Experimentally, CsCu3O2 (P-3m1) has a = 5.25, c = 5.442 Å (diffraction). According to r2SCAN, CsCu<sub>3</sub>O<sub>2</sub> (#164) has a lattice constant a of 5.102 Å, a unit-cell edge length c of 5.600 Å, a ρ of 4.676 g/cm^3 and an average nearest-neighbor distance ⟨d<sub>NN</sub>⟩ of 2.102 Å. According to r2SCAN, Sc<sub>3</sub>Pd<sub>2</sub> (#127) has a lattice constant a of 7.317 Å, a unit-cell edge length c of 3.714 Å, a ρ of 5.808 g/cm^3, an average nearest-neighbor distance ⟨d<sub>NN</sub>⟩ of 2.797 Å and a separation of the closest pair of atoms of 2.787 Å.